First-principles data

Crystal, Symmetry, System, Theory, Remark, Result, observed
hexagonal Zr-Cu-Bi compound Zr5CuBi3, P6_3/mcm, -, PBEsol + spin-orbit coupling, -, intrinsic resistivity at 300 K 51.0 μΩ·cm, -
rhombohedral thallium thulium yttrium sulfide Tl4TmY3S8, R-3m, -, r2SCAN+rVV10, 4f levels left out, E_hull 1 meV per atom; density 6.13 g/cc; energy of formation including the spin-orbit interaction -1.705 eV/atom, -
tetragonal silver cobalt iodide Ag2CoI4, I-42m, -, r2SCAN+U+rVV10, -, formation energy -0.26 eV/atom, -
Pd2GeSi, Pmn21, -, r²SCAN, -, PDOS(EF) of palladium 4d orbitals per eV per atom of Pd 0.16; PDOS(EF) of germanium 4s orbitals per eV per atom of Ge 0.072; PDOS(EF) of germanium 4p orbitals per eV per atom of Ge 0.26; PDOS(EF) of silicon 3p orbitals per eV per atom of Si 0.22, -
orthorhombic Ge1 Se2, Fdd2, hole transport, r2SCAN + spin-orbit coupling, "The holes are so heavy that they may hop rather than move in bands, which the calculation assumes", Seebeck coefficient α for a doping density of 1e+18/cm³ at 900 K 824 μV K⁻¹; Seebeck coefficient α for a doping density of 1e+19/cm³ at 900 K 626 μV K⁻¹; Seebeck coefficient α for a doping density of 1e+20/cm³ at 900 K 428 μV K⁻¹; Seebeck coefficient α for a doping density of 1e+21/cm³ at 900 K 230 μV K⁻¹, -
trigonal Ge3 O1 Zr5, P-31m, "substitutional Hf on the Zr site (8-fold site), on 1 of 30 sublattice sites", SCAN, -, density of states within about 0.4 eV of the Fermi energy 0.409 states/eV per atom, -
rhombohedral strontium neptunium bromide SrNpBr6, R-3, -, r2SCAN+rVV10 shifted to the HSE06 gap, -, direct absorption onset at α = 1 μm⁻¹ 3.09 eV; calculated absorption threshold measured from the band-gap energy 0.16 eV; direct absorption onset at α = 10 μm⁻¹ 3.64 eV; direct-transition absorption coefficient α(589 nm) 0.00 per μm; η_max of an ideal 0.5 μm thick solar cell (direct transitions only) 2.5 %, -
monoclinic F1 O1 Y1, P2_1/c, "interstitial H, at the chemical potential limit most favorable to the defect", r2SCAN with HSE06 band edges, -, energy of formation for net charge +1 with the electron chemical potential at the VBM -1.71 eV; energy of formation for net charge -1 with the electron chemical potential at the VBM 5.83 eV, -
tetragonal silver magnesium tin selenide Ag2MgSnSe4, I-4, "(112)-oriented surface, 3 Se (out of 4 Se) termination above Ag2MgSn, from the bulk band edges", HSE06, -, surface electron affinity (EA) 5.20 eV, -
orthorhombic yttrium silver tin selenide YAgSnSe3, Cmcm, -, r²SCAN, -, electron band mass 0.43 m_e, -
Mg2Ag7In2, Imm2, -, r²SCAN, -, real relative permittivity (n² − k²) at 633 nm -19; absorptive part ε2 of the complex permittivity for 633 nm light 17, -
cubic perovskite KTaO3, -, -, GW (G0W0 from r2SCAN), -, calculated maximum gap around the Fermi energy 2.889 eV; calculated energy of the lowest unoccupied state relative to the highest occupied state 2.889 eV, band gap 3.5 eV (perovskite)
"tetragonal ZrO2 (001) on an orthorhombic Y3TaO7 (010) substrate, lattice match 2", -, -, r2SCAN+rVV10 with HSE06 band edges, -, VBM of ZrO2 relative to Y3TaO7 -1.75 eV; CBM of ZrO2 relative to Y3TaO7 -1.12 eV, -
rhombohedral C1 N4 Ti8, R-3m, -, r²SCAN, -, CIELAB lightness 77; a* value 0.00; b* (CIELAB color) 0.00; C* (CIELAB color) 0.00, -
Heusler MnCo2Ge, -, -1.5% isotropic strain within the (001) plane, r²SCAN, without LO-TO splitting, ω_max(Γ) 290 cm⁻¹, -
monoclinic sodium copper iridium oxide Na3Cu2IrO6, C2/m, -, r²SCAN, -, E_hull 33 meV per atom; E_coh per atom 4.13 eV/atom; density 6.40 g/cc; energy of formation including the spin-orbit interaction -1.207 eV/atom; atomization energy per atom with SOC 4.08 eV/atom, -
amorphous Al54Si46 oxynitride with 14% N, -, -, r2SCAN with HSE06's shift, a learned potential made the glass, calculated band gap energy by the Tauc method 5.683 eV; refractive index n at λ = 633 nm 1.645, -
4H-SiC, -, N-Cl pair (N_i–Cl_C), HSE06, N_i can rearrange into a lower defect, association energy for Fermi energy at mid-gap (isolated defects minus complex) 1.36 eV; association energy for Fermi energy at the conduction band edge (isolated defects minus complex) 1.93 eV; association energy for neutral pair from neutral constituents (isolated defects minus complex) 3.18 eV, -
tetragonal strontium molybdenum fluoride SrMoF6, I4/m, -, optB88-vdW, -, magnetic moment per atom 0.25 μB/atom, -
Rb3CeBr6, P21/c, -, r2SCAN+U, -, net magnetization 0.028 T, -
orthorhombic strontium tin oxide Sr2SnO4, Cmce, -, HSE12, -, calculated maximum gap around the Fermi energy 5.100 eV; calculated energy of the lowest unoccupied state relative to the highest occupied state 5.100 eV, "optical gap 4.6 eV (roughly, at an unstated temperature, by optical absorption)"
orthorhombic cesium gold germanide Cs3AuGe4, Pmmn, -1.2% isotropic strain within the (001) plane, PBEsol, -, electron band mass 0.92 m_e, -
rhombohedral yttrium zirconium nitride YZrN2, R-3m, "(11-20)-oriented surface, 13.2 Å thick film", r²SCAN, -, mean nearest-neighbour distance 2.250 Å; film thickness measured between the outermost atomic centers 11.75 Å; minimum distance between any two atoms 2.128 Å, -
tetragonal scandium nickel platinum carbide Sc2NiPtC, P4/mmm, "neutral Ni-site vacancy, nickel-rich environment", r²SCAN, -, E_f 1.93 eV, -
Pt9Zn2In, P4/mmm, "neutral Pt vacancy (site 1 of 4), 24-atom cell", HSE06, -, density of states within about 0.4 eV of the Fermi energy 0.614 states/eV per atom, -
trigonal Sr-Pd-Sn compound Sr2Pd9Sn4, P-3m1, -, r²SCAN, -, N(EF) 0.44 per eV per atom, -
RbPd2O3, R-3m, at 600 K, r²SCAN, -, phonon frequency at which cumulative κ_lat reaches 50% of the total 106 cm⁻¹; phonon frequency at which cumulative κ_lat reaches 90% of the total 277 cm⁻¹, -
monoclinic Ba2 Ge1 S2 Se2, P2_1/m, conduction electrons, r2SCAN + spin-orbit coupling, -, Seebeck coefficient α for a doping density of 1e+18/cm³ at 900 K -638 μV K⁻¹; Seebeck coefficient α for a doping density of 1e+19/cm³ at 900 K -440 μV K⁻¹; Seebeck coefficient α for a doping density of 1e+20/cm³ at 900 K -250 μV K⁻¹; Seebeck coefficient α for a doping density of 1e+21/cm³ at 900 K -95 μV K⁻¹, -
orthorhombic iron aluminum germanide FeAlGe, Pnma, -, WC, -, magnetic moment per atom 0.33 μB/atom, -
orthorhombic lanthanum ruthenium rhodium boride La2RuRh4B4, Fmmm, -, r²SCAN, -, V/N 14.2 A^3/atom, -
monoclinic cesium thallium indium chloride CsTl2InCl4, P2/m, -, r2SCAN+rVV10, -, E_hull 93 meV per atom; E_coh per atom 3.05 eV/atom; density 4.84 g/cc; energy of formation including the spin-orbit interaction -1.332 eV/atom, -
monoclinic C3H4Cl2CuN2S, P2_1/c, -, r2SCAN+rVV10, -, H 1s orbital occupancy per atom 0.6; DOS-weighted average of E − E_VBM over occupied H 1s states -5.58 eV; S 3p orbital occupancy per atom 3.6; DOS-weighted average of E − E_VBM over occupied S 3p states -4.07 eV; Cl 3p orbital occupancy per atom 5.6; DOS-weighted average of E − E_VBM over occupied Cl 3p states -1.61 eV, -